Calculated properties

Crystal & Symmetry & System & Method & Remark & Result & measured \\
\hline
CH$_{3}$CeO$_{7}$S & P4$_{1}$, tetragonal & - & r2SCAN+U & - & electron effective mass m$_{n}$* (density of states) 45 m₀; effective density of states for electrons at T = 300 K 7.5e+21 cm⁻³; ΔE to next CB (same spin) 0.00 eV; spin splitting between the conduction band edges 0.74 eV; effective hole mass for density of states calculations 25 m₀; effective density of states in the valence band at 300 K 3.2e+21 cm⁻³ & - \\
BaSrSn$_{2}$Bi & Imm2, orthorhombic & - & r2SCAN+rVV10 & - & unscreened intraband plasma energy 2.62 eV; lowest bare plasma energy over all polarisations 2.45 eV; lowest plasmon energy 10.46 eV; fraction of incident sunlight absorbed by an opaque specimen 58 %; VLT (10 nm film) 34 %; spectral width of the hyperbolic regime 0.00 eV & - \\
Hf15N16 & R-3m & - & r2SCAN+rVV10 & - & average volume per atom 11.7 Å³/atom & - \\
Ti3Cu & P4/mmm & (110) surface, 4.0 Å film & HSE06 hybrid DFT & - & electronic density of states near the Fermi level (within about 0.2 eV) 0.773 states/eV per atom & - \\
Na2Cr2TiS6 & C2/m & - & r2SCAN meta-GGA & - & E$_{hull}$ 0.0 meV atom⁻¹; cohesive energy 4.21 eV atom⁻¹; theoretical density 3.05 g/cm^3 & - \\
Ag$_{2}$CoScF$_{7}$ & Imma, orthorhombic & - & HSE06 hybrid DFT & - & magnitude of the largest Co magnetic moment within atomic spheres 2.64 μB & - \\
TlInGa$_{2}$Br$_{8}$ & I$\bar{4}$m2, tetragonal & - & r2SCAN meta-GGA & - & band gap E$_{g}$ neglecting spin-orbit coupling (r2SCAN) 2.86 eV & - \\
Zr4AuC3 & P63/mmc & - & r2SCAN meta-GGA & - & elastic stiffness C11 341 GPa; elastic stiffness C12 103 GPa; elastic stiffness C13 112 GPa; elastic stiffness C33 287 GPa; elastic stiffness C44 62.2 GPa & - \\
1T-titanium diselenide & - & - & HSEsol & the same as without the splitting, since it is a metal in HSEsol & ω$_{max}$(Γ) with LO-TO splitting 328 cm⁻¹ & - \\
SrCaNi$_{2}$Sn$_{2}$Ge$_{4}$ & Aem2, orthorhombic & periodic 2/2 multilayer & r2SCAN meta-GGA & - & theoretical density 6.272 g/cm^3; average nearest-neighbor distance 2.592 Å; unit-cell edge length a 12.63 Å; cell parameter along the b axis 6.336 Å; unit-cell parameter c 10.23 Å; average distance from Sr to its 17 nearest neighbors 3.427 Å & - \\
SrAgBiS$_{3}$ & P2$_{1}$/m, monoclinic & - & r2SCAN meta-GGA & doubtful & CBM effective mass 0.37 m₀ & - \\
Ag5CuBr8 & I-4 & - & r2SCAN+U+rVV10 & - & V$_{zz}$(Cu) -6.77 ×10²¹ V/m²; (V$_{xx}$ − V$_{yy}$)/V$_{zz}$ at the Cu site 0.00; Cu quadrupolar coupling magnitude 36.0 MHz; highest zero-field quadrupole resonance frequency of the Cu nuclei 18.0 MHz & - \\
Ba$_{3}$Sb$_{2}$P & P$\bar{6}$2m, hexagonal & electrons & r2SCAN + SOC & The undoped crystal's own electrons and holes change the coefficient by 10 μV/K or more up to 10¹⁸ per cm³ at 600 K and up to 10¹⁹ at 900 K, and the second set's often at heavier doping and lower temperature too. Those values hang on the gap, and on giving electrons and holes the same relaxation time. r2SCAN usually makes a gap too narrow. HSE06 gives these bands a gap of 0.62 eV & maximum S²σ/τ at 300 K for abs(S) ≥ 100 μV/K 17 ×10¹⁰ W/(m K² s) & - \\
Cu5(SeO3)4Cl2 & P21/c & - & r2SCAN+U & - & Cu 3d orbital occupancy per atom 9.2; normalized first moment of the occupied Cu 3d projected density of states about the VBM -3.29 eV; Se 4p orbital occupancy per atom 2.1; normalized first moment of the occupied Se 4p projected density of states about the VBM -4.90 eV; Cl 3p orbital occupancy per atom 5.6; normalized first moment of the occupied Cl 3p projected density of states about the VBM -2.13 eV & - \\
Cr$_{5}$Al & Cmmm, orthorhombic & - & r2SCAN meta-GGA & - & optical reflectivity R at 450 nm 51 %; optical reflectivity R at 550 nm 49 %; optical reflectivity R at 633 nm 52 %; optical reflectivity R at 650 nm 53 % & - \\
C(0001) (graphite type) with a Rh(001) overlayer & - & - & r2SCAN+rVV10 & this method failed its lab check & ideal work of separation (W$_{sep}$) 1.09 J/m^2; effective work of adhesion min(W$_{sep}$, 2γ_metal) 1.09 J/m^2; Young–Dupré contact angle 130 ° & Rh on C (graphite): work of adhesion 3.185 J/m² (2273 K, liquid metal, carbon-free melt, non-equilibrium contact) \\
Eu$_{3}$As$_{2}$S$_{8}$ & R$\bar{3}$c, rhombohedral & (0001) facet, outermost layer As, subsurface 3 S & r2SCAN+rVV10 & - & γ$_{surf}$ 0.44 J/m^2 & - \\
HfTaFe$_{2}$ & Fm$\bar{3}$m, cubic & - & r2SCAN meta-GGA & - & magnitude of m$_{s}$(Fe) with SOC 1.43 μB & - \\
body-centered tetragonal zinc oxide & - & - & r2SCAN+rVV10 & - & average volume per atom 12.2 Å³/atom & ZnO (P63mc): volume 11.90 Å³/atom (298 K, diffraction) \\
Y$_{2}$Si$_{2}$Se$_{7}$ & C2/m, monoclinic & - & MGGAC & - & directionally averaged hole effective mass (harmonic mean) 0.709 m₀ & - \\
alpha-chromia & - & - & r2SCAN meta-GGA & - & unit-cell edge length a 4.947 Å; unit-cell parameter c 13.645 Å & a = 4.961 Å (corundum, 298 K) \\
C$_{29}$H$_{33}$BNO$_{2}$P & P1, triclinic & - & r2SCAN+rVV10 & - & elastic stiffness C44 4.3 GPa; elastic stiffness C55 6.1 GPa; elastic stiffness C66 5.2 GPa; elastic stiffness C14 -0.6 GPa; elastic stiffness C15 1.0 GPa; elastic stiffness C16 -0.3 GPa & - \\
Be3Hg2Se3Te2 & Cm & - & PET-OMat-S (machine-learned potential) & - & bulk modulus K 49 GPa & - \\
Pb$_{2}$TmSbO$_{6}$ & R$\bar{3}$, rhombohedral & - & r2SCAN meta-GGA & - & K/μ 2.29; longitudinal elastic wave velocity (v$_{l}$) 4.76 km s⁻¹; transverse sound velocity 2.50 km s⁻¹; mean sound velocity v$_{m}$ 2.80 km s⁻¹; Debye temperature 345 K; minimum lattice thermal conductivity κ$_{min}$ 0.93 W m⁻¹ K⁻¹ & - \\
Rb$_{3}$PaNp$_{2}$Se$_{6}$ & C2/m, monoclinic & - & r2SCAN+rVV10 & - & Np 5f orbital occupancy per atom 4.2; occupied Np 5f band center relative to the Fermi level -1.55 eV; Se 4p orbital occupancy per atom 4.7; occupied Se 4p band center relative to the Fermi level -3.86 eV & - \\
NaPu2F8 & P-1 & - & r2SCAN+U & - & partial DOS of Pu 6d states at E$_{F}$ per eV and Pu atom 0.010; partial DOS of Pu 5f states at E$_{F}$ per eV and Pu atom 3.32; partial DOS of F 2p states at E$_{F}$ per eV and F atom 0.038 & - \\
InV$_{2}$O$_{6}$ & P$\bar{1}$, triclinic & at T = 300 K & r2SCAN+U & - & phononic part of the thermal conductivity for heat flow along the crystallographic a axis 4.9 W m⁻¹ K⁻¹; b-axis lattice thermal conductivity 3.9 W m⁻¹ K⁻¹; c-axis phonon thermal conductivity k$_{ph}$ 5.8 W m⁻¹ K⁻¹ & - \\
GdAuAl4Ge2 & R-3m & - & r2SCAN meta-GGA & - & bulk modulus K 91 GPa & - \\
SrCrCuAs2 & I-4m2 & - & r2SCAN meta-GGA & - & optical reflectivity R at 450 nm 36 %; optical reflectivity R at 550 nm 31 %; optical reflectivity R at 633 nm 32 %; optical reflectivity R at 650 nm 31 % & - \\
SrCaNiSi & R3m, rhombohedral & - & r2SCAN+rVV10 & - & (V$_{xx}$ − V$_{yy}$)/V$_{zz}$ at the Ni site 0.00; Ni quadrupolar coupling magnitude 13.2 MHz; highest zero-field quadrupole resonance frequency of the Ni nuclei 6.61 MHz; V$_{zz}$(Si) 2.43 ×10²¹ V/m²; (V$_{xx}$ − V$_{yy}$)/V$_{zz}$ at the Si site 0.00 & - \\
Y$_{3}$Si$_{5}$ contact to 6H-SiC(000$\bar{1}$) & - & - & r2SCAN with HSE06 band edges & this method failed its lab check & electron injection barrier 1.60 eV; hole injection barrier 1.31 eV & - \\
trirutile nickel antimonate & - & - & r2SCAN+U & - & bulk modulus K 202 GPa & - \\